Mg2Ni (hexagonal Mg2Ni, P6222, 18 atoms per cell, polycrystal, microcrystalline) | measured | cell volume 314.2 Å³, or 17.46 Å³ per atom
H3C2SN (Pnma, 84 atoms per cell, 293 K, diffraction) | measured | cell volume 1007 Å³, or 11.99 Å³ per atom
Zn3TeP2Pb3O14 (P321, 23 atoms per cell, 293 K, diffraction) | measured | cell volume 316.1 Å³, or 13.74 Å³ per atom
FeCr2O4 (Fd-3m, Z = 8, powder) | measured | cell volume 588.1 Å³, or 10.50 Å³ per atom
SmRh2 (MgCu2 type, Fd-3m, Z = 8) | measured | cell volume 428.5 Å³, or 17.85 Å³ per atom
Co (α, fcc, Fm-3m, 4 atoms per cell, phase stable above 400 C) | measured | cell volume 44.81 Å³, or 11.20 Å³ per atom
CrHO2 (Pmn21, Z = 2, diffraction) | measured | cell volume 61.61 Å³, or 7.70 Å³ per atom
Cu2HgSnS4 (I-42m, Z = 2, powder XRD) | measured | cell volume 339.4 Å³, or 21.21 Å³ per atom
K3ErSi3H2O10 (Pnma, Z = 4, 293 K, diffraction) | measured | cell volume 1044 Å³, or 13.73 Å³ per atom
Ba3Sc2O5Cl2 (I4/mmm, 24 atoms per cell, neutron powder diffraction) | measured | cell volume 434.4 Å³, or 18.10 Å³ per atom
Cr2O3 (R-3c, hexagonal axes, 30 atoms per cell, diffraction) | measured | cell volume 289.8 Å³, or 9.66 Å³ per atom
C12H16Cl2CuN4O8 (P-1, 43 atoms per cell, 293 K, diffraction) | measured | cell volume 428.6 Å³, or 9.97 Å³ per atom
LuSi2Ru2 (I4/mmm, 10 atoms per cell, diffraction) | measured | cell volume 160.6 Å³, or 16.06 Å³ per atom
Ba2Pd(OF)2 (I4/mmm, Z = 2, powder X-ray diffraction) | measured | cell volume 240.7 Å³, or 17.20 Å³ per atom
C12H12Cl2CuN4O10 (P-1, 41 atoms per cell, 293 K, diffraction) | measured | cell volume 457.2 Å³, or 11.15 Å³ per atom
PbO (P4/nmm, 4 atoms per cell) | measured | cell volume 79.17 Å³, or 19.79 Å³ per atom
MnGa2O4 (spinel, Fd-3m, Z = 8, X-ray diffraction) | measured | cell volume 600.1 Å³, or 10.72 Å³ per atom
LaZnGe (P63/mmc, Z = 4, polycrystal, Guinier powder X-ray diffraction) | measured | cell volume 276.7 Å³, or 23.06 Å³ per atom
H16PdC6N2Cl2 (Cc, Z = 4, 100 K, diffraction) | measured | cell volume 1024 Å³, or 9.48 Å³ per atom
NdHg (Pm-3m, Z = 1, diffraction) | measured | cell volume 53.97 Å³, or 26.98 Å³ per atom
K (Im-3m, 2 atoms per cell) | measured | cell volume 140.6 Å³, or 70.30 Å³ per atom
Sc3Mn3Al7Si5 (P63/mmc, Z = 2, 299 K, diffraction) | measured | cell volume 548.8 Å³, or 15.24 Å³ per atom
Ti2O3 (Pnma, Z = 4, powder, X-ray diffraction) | measured | cell volume 180.6 Å³, or 9.03 Å³ per atom
HgTl2SnTe4 (tetragonal, I-42m, 16 atoms per cell) | measured | cell volume 504.6 Å³, or 31.54 Å³ per atom
LiF (Fm-3m, 8 atoms per cell) | measured | cell volume 64.87 Å³, or 8.11 Å³ per atom
EuTe (Fm-3m, Z = 4) | measured | cell volume 287.1 Å³, or 35.89 Å³ per atom
Ge (fcc lattice, Fd-3m, 8 atoms per cell) | measured | cell volume 181.1 Å³, or 22.64 Å³ per atom
PdSe (P42/mbc, Z = 24) | measured | cell volume 936 Å³, or 19.50 Å³ per atom
MgGa2O4 (spinel, Fd-3m, 56 atoms per cell, polycrystal, slowly cooled) | measured | cell volume 567.5 Å³, or 10.13 Å³ per atom
OsSi (P213, 8 atoms per cell, powder) | measured | cell volume 105.7 Å³, or 13.21 Å³ per atom
Re2N (P63/mmc, Z = 2, synchrotron powder X-ray diffraction) | measured | cell volume 68.53 Å³, or 11.42 Å³ per atom
OsN2 (Pnnm, 6 atoms per cell, synchrotron powder XRD at ambient pressure) | measured | cell volume 54.66 Å³, or 9.11 Å³ per atom